We ran r²SCAN on Mg2Si2Y (P4/mmm, #123) and found that its density of states within about 0.4 eV of the Fermi level is 0.311 states/eV per atom. We ran r2SCAN+U on BaBr6TlU (P-31c, #163) and found that its energy above hull is 64 meV/atom and its density is 4.65 g/cm³. When triclinic CuO4W is calculated with r2SCAN, corrected for spin-orbit coupling, the formation energy is -1.8 eV per atom. Measurements on it find a formation enthalpy of -1105 kJ/mol (298 K). When CaMg3(CO3)4 (R32) is calculated with r²SCAN (remark: signs depend on the cell's orientation), the Pockels coefficient (r11) is -1.50 pm/V and the Pockels coefficient (r41) is 0.77 pm/V. When Ba2Nb5O9 (P4/mmm) is calculated with r²SCAN, the resistivity rise at 300 K is 0.45 % per K, the resistivity at 77 K is 1.7 μΩ cm, the resistivity of 8nm wire along best of three axes at 300 K is 39 μΩ cm, the current weighted mean free path at 300 K is 14 nm, the Drude lifetime at 300 K is 22 fs and the electronic thermal conductivity by Wiedemann Franz at 300 K is 31 W/(m K). When Na2SnGeI6 (R3) is calculated with r²SCAN, the hole mass (harmonic mean over directions) is 0.391 m_e, the shear modulus (Hill average) is 4.14 GPa, the Young's modulus (Hill average) is 10.34 GPa, the elastic constant C11 is 12.72 GPa, the elastic constant C12 is 5.07 GPa and the elastic constant C13 is 4.35 GPa. We ran r²SCAN on V4PdPt5 (P4/mmm) and found that its states at Fermi level with spin-orbit coupling is 0.68 per eV per atom. We ran r²SCAN on CuMnPd6 (Fm-3m, #225) and found that its mean Bader basin volume (Mn) is 10.6 Å³, its mean Bader basin volume (Pd) is 15.7 Å³ and its mean Bader basin volume (Cu) is 11.4 Å³. When PdRhTi4 (Cmmm, #65) is calculated with r²SCAN, the interband ε2 (0.5 eV) is 78, the interband ε2 (0.75 eV) is 41, the interband ε2 (1 eV) is 34, the interband ε2 (1.25 eV) is 33, the interband ε2 (1.5 eV) is 33 and the interband ε2 (2 eV) is 32. We ran r2SCAN shifted to the HSE06 gap on Cs2F8KPb (P2/m, #10) and found that its refractive index at long wavelengths is 1.48, its electronic permittivity is 2.20, its refractive index at 589 nm is 1.50, its birefringence at long wavelengths is 0.111, its birefringence at 589 nm is 0.131 and its Abbe number is 37. When InO4P (Pnma, #62) is calculated with r²SCAN, the gap slope with pressure is 58.8 meV/GPa, the calculated gap slope with log volume is -5.90 eV, the calculated least direct gap slope with log volume is -7.12 eV and the hydrostatic bulk modulus is 100 GPa. Experimentally, InO4P (Cmcm) has a bulk modulus of 97 GPa (powder, synchrotron XRD in a diamond anvil cell). We ran r2SCAN+rVV10 on Sb2S3 (C2/m) and found that its calculated least direct gap with spin-orbit coupling is 1.19 eV. Experiment gives Sb2S3 (Pnma) a smallest direct gap of 1.72 eV (single crystal, direct, optical absorption).